Calculated properties

Boltzmann equation in r2SCAN gives PbPt2S3 (P41212) (temperature: 300) a directionally averaged lattice thermal conductivity κ<sub>L</sub> at room temperature from the r2SCAN phonon BTE of 2.47 W/(m K), a smallest eigenvalue of the κ<sub>L</sub> tensor at room temperature (r2SCAN-BTE) of 1.79 W/(m K), a highest-to-lowest directional ratio of lattice thermal conductivity κ<sub>l</sub> at room temperature obtained by solving the BTE with r2SCAN force constants of 1.57 and a mean relative phonon linewidth at room temperature (r2SCAN) of 1.0 %. r2SCAN gives SrB<sub>2</sub>S<sub>4</sub> (R-3) a shear modulus of 11 GPa and an E-modulus of 29 GPa. r2SCAN+rVV10 gives Ba<sub>2</sub>InGeSe<sub>5</sub> (Cmc2<sub>1</sub>) a V<sub>zz</sub>(In) of 6.74 ×10²¹ V/m², an asymmetry parameter η of the In EFG tensor of 0.29, an absolute value of the nuclear quadrupole coupling constant of indium of 126 MHz, a highest zero-field quadrupole resonance frequency of the In nuclei of 20.8 MHz, a V<sub>zz</sub>(Ge) of -9.10 ×10²¹ V/m² and an asymmetry parameter η of the Ge EFG tensor of 0.06. HSE06 predicts that a S vacancy (VS) in ordered BeSe<sub>0.5</sub>S<sub>0.5</sub> (I-42d) (remark: further charges may be stable) has a (2+/0) level relative to the valence band maximum of 1.94 eV and a (2+/0) level's depth below the conduction band minimum of 1.76 eV. r2SCAN gives BaPdGeSi2 (I4mm) a R at λ = 450 nm of 51 %, a R at λ = 550 nm of 47 %, a R at λ = 633 nm of 46 % and a R at λ = 650 nm of 46 %. r2SCAN-L gives Ti4IrCu3 (P4mm) an average volume per atom of 14.6 Å3/atom. r2SCAN gives NpHfN2Te (P21/m) a V<sub>zz</sub>(Hf) of 30.0 ×10²¹ V/m², an asymmetry parameter η of the Hf EFG tensor of 0.30, an absolute value of the nuclear quadrupole coupling constant of hafnium of 2444 MHz, a highest zero-field quadrupole resonance frequency of the Hf nuclei of 519 MHz, a V<sub>zz</sub>(Te) of -5.79 ×10²¹ V/m² and an asymmetry parameter η of the Te EFG tensor of 0.56. HSE06 predicts that the (1 1 1) surface of Cu<sub>2</sub>CdSiTeS<sub>3</sub> (Cm) (Cu-terminated, with S beneath, from the bulk band edges) has a surface electron affinity of 4.11 eV. r2SCAN+U gives SrGa3Cr9O19 (P63/mmc) an effective mass of holes in the a–b plane of 25 mₑ. r2SCAN+rVV10 gives amorphous Ge<sub>14.29</sub>Te<sub>85.71</sub> (remark: a learned potential made the glass; this method failed its lab check; its conductivities tend to be low) a κ<sub>AF</sub> at room temperature of 0.131 W/(m K) and a 300 K thermal diffusivity of 0.116 mm²/s. r2SCAN+rVV10 gives silicon phosphide (SiP) (R-3m) an ab-plane effective electron mass of 0.40 mₑ and an electron mass parallel to the c-axis of 0.42 mₑ. LDA predicts that the (11-20) surface of TlCdInBr<sub>6</sub> (P312) (film thickness 10.5 Å) (remark: doubtful: it includes the strain energy of another functional's geometry) has a surface energy γ of 0.24 J m⁻². r2SCAN with HSE06 band edges predicts that interstitial S (S<sub>i</sub>) in Cd<sub>2</sub>ZnS<sub>3</sub> (Imm2) (in the growth environment that most promotes this defect) has a formation energy with the Fermi level at midgap of 1.55 eV. r2SCAN gives AgAuF<sub>7</sub> (Pnma) an energy separation to the next valence band of the same spin of 0.00 eV. LDA (VWN) gives CrAu<sub>4</sub> (I4/m) (UUD spin structure) a density of states within about 0.4 eV of the Fermi energy of 0.532 states/eV per atom, a DOS spin polarization near E<sub>F</sub> of 11.78 %, a largest atomic spin magnetic moment of 3.438 μ_B and a relative energy (ferromagnetic start = 0) of -17.85 meV per Cr atom. When CrAu4 (Au4X structure, I4/m) is measured, the ordered moment is 3.2 μB (for Cr, literature magnetic measurement). r2SCAN predicts that Y<sub>10</sub>CoAl<sub>3</sub> (P6<sub>3</sub>/mmc) has a normalized volume derivative of the magnetic moment, (V/M)(dM/dV) of 8.65 and a bulk modulus (K) of 50.0 GPa. r2SCAN with HSE06 band edges gives C on O's site in La6MoO12 (R-3) (site 18f at 0.04 0.18 0.89) a zero-phonon line for electron capture in charge state +3 of 2.25 eV, a relaxation energy for electron capture in charge state +3 of 1.17 eV, a ⟨ħω⟩ (e⁻ capture, initial q = +3) of 79 meV, a lower bound on the Huang–Rhys factor S for electron capture in charge state +3 of 14.9 and a luminescence band maximum for radiative capture of an electron by the defect with charge +3 of 1.08 eV. r2SCAN+rVV10 shifted to the HSE06 gap predicts that ZnIn<sub>2</sub>Te<sub>2</sub>Se<sub>2</sub> (P1) has a n<sub>∞</sub> of 2.80, a high-frequency dielectric constant of 7.83, a n(589 nm) of 3.23, a Δn (long-wavelength limit) of 0.095, a birefringence at 589 nm of 0.090 and a photon energy hν at the 1 per micron onset of direct absorption of 1.77 eV. r2SCAN+rVV10 gives ordered ZrBr<sub>0.5</sub>Cl<sub>2.5</sub> (Amm2) a calculated minimum direct band gap of 0.59 eV. r2SCAN gives Y6BiAs2S3 (C2/m) a ⟨V<sub>Bader</sub>⟩(Y) of 15.9 Å³, a ⟨V<sub>Bader</sub>⟩(Bi) of 39.1 Å³, a ⟨V<sub>Bader</sub>⟩(As) of 33.3 Å³ and a ⟨V<sub>Bader</sub>⟩(S) of 29.1 Å³. r2SCAN+rVV10 and r2SCAN gives Ca3LaAs3 (P213) a strongest IR peak position of 182 cm⁻¹, an intensity of the strongest IR band of 1084 km/mol, a total IR intensity of 2967 km/mol and a highest longitudinal-optic (LO) polar mode frequency of 240 cm⁻¹. GW (G0W0@r2SCAN) gives ordered Mg<sub>0.5</sub>Zn<sub>0.5</sub>Se (Pmn2<sub>1</sub>) a calculated minimum direct band gap of 3.56 eV, a quasiparticle residue at the top of the valence band of 0.79, a quasiparticle residue at the bottom of the conduction band of 0.82, a calculated band gap including spin-orbit coupling of 3.45 eV and a calculated minimum direct band gap with spin-orbit coupling of 3.45 eV. r2SCAN predicts that CrAsP (C2/m) has a net spin moment of 0.00 Bohr magnetons per atom. r2SCAN predicts that La<sub>4</sub>NiAg<sub>3</sub> (Pmm2) has a μ_Ni of 0.05 μ_B. HSE06 gives Sr2ThS4 (Pbam) a calculated minimum direct band gap of 3.54 eV, a calculated band gap including spin-orbit coupling of 3.41 eV and a calculated minimum direct band gap with spin-orbit coupling of 3.49 eV. r2SCAN gives the (0 0 1) surface of alpha'-strontium orthosilicate (Sr-terminated, with 2 O beneath) a displacement of surface strontium atoms away from the middle of the slab of -0.18 Å. HSE06 gives the (2 1 1) surface of ordered Hf<sub>0.5</sub>Zr<sub>0.5</sub>O<sub>2</sub> (I4<sub>1</sub>md) (O-terminated, with Hf, O, O and Hf beneath, from the bulk band edges) a surface electron affinity of 2.34 eV. r2SCAN gives Lu3RuO7 (Amm2) (at 600 K) a cubic-to-harmonic force ratio in percent at classical thermal displacements of 21, a 4ph percentage of the scattering rate of heat-carrying modes of 15 and an off-diagonal contribution to lattice thermal conductivity in percent of 37. HSE06 gives LaYTeO<sub>6</sub> (P-31c) a calculated minimum direct band gap of 5.17 eV, a calculated band gap including spin-orbit coupling of 5.18 eV and a calculated minimum direct band gap with spin-orbit coupling of 5.18 eV. r2SCAN gives Ti2TaW2Mo4 (C2/m) a heat of formation of -0.12 eV atom⁻¹. r2SCAN predicts that UCr<sub>5</sub>P<sub>3</sub> (P2<sub>1</sub>/m) has a per-atom electron population of the occupied U(6d) states of 3.0, a per-atom electron population of the occupied U(5f) states of 3.0, a mean energy of the filled uranium 5f states measured from the Fermi level of -0.91 eV, a per-atom electron population of the occupied Cr(3d) states of 5.1, a mean energy of the filled chromium 3d states measured from the Fermi level of -2.40 eV and a per-atom electron population of the occupied P(3p) states of 3.7. r2SCAN gives SrCa<sub>2</sub>YPd (P4/mmm) an absolute value of the nuclear quadrupole coupling constant of palladium of 216 MHz and a highest zero-field quadrupole resonance frequency of the Pd nuclei of 64.8 MHz.